Computed values

Formula, Space group, System, experiment, Functional, Average volume per atom [Å³/atom]
La2MnPt4Ge3, P-4m2, -, -, r²SCAN, 19.5
cupric oxide (CuO), P4_2/mmc, +1.5% equibiaxial strain in (100), unstrained CuO (C2/c): volume = 10.11 Å³/atom (diffraction), HSE, 11.0
Ba2 Ca1 F6, I4/mmm, -, -, PET-MAD-S 1.6 (machine-learned potential), 16.9
Cd1 Cr1 O6 Pu1, P-31c, -, -, r2SCAN+U, 12.7
molybdenum dinitride (MoN2), P-6m2, -, -, HSE, 9.3
Pb1 S6 Sr5, P-31m, -, -, GAM, 28.7
C2H8Br3CuNO, P-1, -, -, r2SCAN+rVV10, 12.6
Ba1 F3 Fr1, Pm-3m, -, -, OFR2, 25.2
La2Ni4AsP3, P-4m2, -, -, r²SCAN, 15.8
Ag1 La1 Se2 Sr1 Te1, Cmcm, -, -, r2SCAN+rVV10, 29.9
N6 Sc2 Th3, R-3c, -, -, r²SCAN, 14.4
Nd63Sc, Fm-3m, -, -, r²SCAN, 35.3
Ge1 In1 Sb1 Te4, Pnma, -, -, r²SCAN, 33.0
Cu1 Ge5 Y8, I-4, -, -, r²SCAN, 24.5
V3Al, Pm-3n, -, -, PET-OMat-S (machine-learned potential), 13.9
As1 B1 Si2, I-42d, -, -, GGA-PBEsol, 16.2
marinite Li2Co(SO4)2, -, -, "Li2Co(SO4)2 (Pbca): volume = 11.05 Å³/atom (298 K, diffraction)", r2SCAN+U, 11.5
Ba1 Ga1 O3, Pm-3m, -, -, r²SCAN, 12.9
Y3 Zr4, P6_3/m, -, -, r²SCAN, 27.0
Al4 B1 N4 Sb1, R3m, -, -, r²SCAN, 12.5
CuH3IO6·H2O, P2_12_12_1, -, -, r2SCAN+rVV10, 9.1
SrNiO3, P63mc, -, -, HSE, 12.1
Nb4 Zr1, C2/m, -, -, r²SCAN, 18.9
bismuth iridate pyrochlore, -, -, -, r²SCAN, 12.6
ZrSnNi4, F-43m, at 2.5 GPa, -, HSE, 13.3
Al2 Ca1 Pd4 Y1, P-6m2, -, -, r²SCAN, 19.1
Mo1 Pt3, P6_3/mmc, -, -, GGA-PBEsol, 15.0
indium monosulfide (InS), Immm, -, InS (Pnnm): volume = 23.29 Å³/atom (diffraction), r2SCAN+rVV10, 26.0
RuVO4, Pc, -, -, r²SCAN, 10.0
K3 O8 P2 Pu1, P2_1/m, -, -, r²SCAN, 14.3
C2 Pm3 Sc3 Tl2, R-3m, -, -, r²SCAN, 22.4
aluminum nitride (AlN), P4_2/mnm, -, AlN (P63mc): volume = 10.43 Å³/atom (diffraction), HSE, 10.8